platinum disulfide (PtS2) [P-3m1, #164]
functional: PET-OMAD-S+D3(BJ) (machine-learned potential)
mean atomic volume: 16.1 Å³ per atom
lab value: volume = 18.26 Å³/atom (diffraction)

Cs2KMoF6 [Fm-3m, #225]
functional: r2SCAN meta-GGA
remark: the magnetic order is undecided
net magnetization: 0.00 Bohr magnetons per atom

GaBP2 [P3m1], +3% biaxial strain in the (0001) plane
functional: DFT (PBE)
E_strained − E_unstrained: 20.96 meV atom⁻¹
average in-plane stress (tensile positive): 6.497 GPa

HfPtSi [F-43m, #216]
functional: PET-OMAD-S+D3(BJ) (machine-learned potential)
remark: without LO-TO splitting
top zone-centre optical mode: 280 cm^-1